First-principles data

* RbSc(SeO3)2 (space group P63mc): r²SCAN+D4 volume 16.4 Å3/atom [experiment: volume = 16.57 Å³/atom (298 K, diffraction)]
* Cu3Au-type VIr<sub>3</sub>: SCAN+rVV10 volume 13.2 Å3/atom [experiment: volume = 13.83 Å³/atom (diffraction)]
* FeRh<sub>2</sub>In (space group R-3m, no. 166), ε<sub>biax</sub> = +1% in the (0001) plane: DFT (PBEsol) (remark: not the ground state) volume 14.8 Å3/atom
* Zn<sub>4</sub>TaNbN<sub>6</sub> (space group C2, no. 5): hybrid DFT (HSE06) volume 12.4 Å3/atom
* La<sub>5</sub>Ir<sub>3</sub> (space group P4/ncc, no. 130): DFT (r2SCAN) volume 27.1 Å3/atom
* Ru<sub>2</sub>CoAl<sub>4</sub> (space group R-3m, no. 166): SOGGA volume 14.0 Å3/atom
* HoAuIn (space group P-62m, no. 189): DFT (r2SCAN) volume 22.4 Å3/atom [experiment: volume = 22.02 Å³/atom (diffraction)]
* Li<sub>4</sub>RuTcO<sub>6</sub> (space group C2, no. 5): DFT (r2SCAN) volume 8.8 Å3/atom
* Si (space group Ia-3, no. 206): PET-OMAD-S (machine-learned potential) volume 18.0 Å3/atom [experiment: volume = 18.26 Å³/atom (diffraction)]
* Cs<sub>2</sub>TiSe<sub>3</sub> (space group Cmcm, no. 63), ε<sub>biax</sub> = +1% in the (010) plane: DFT (r2SCAN) volume 35.8 Å3/atom
* AlB2-type ZrB2 (space group P6/mmm): DFT (r2SCAN) volume 10.3 Å3/atom [experiment: volume = 10.18 Å³/atom (diffraction)]
* keatite (SiO<sub>2</sub>), [001] axis strained uniaxially by +0.75%: DFT (PBEsol) volume 14.4 Å3/atom [experiment: unstrained SiO2 (P43212): volume = 13.22 Å³/atom (293 K, diffraction)]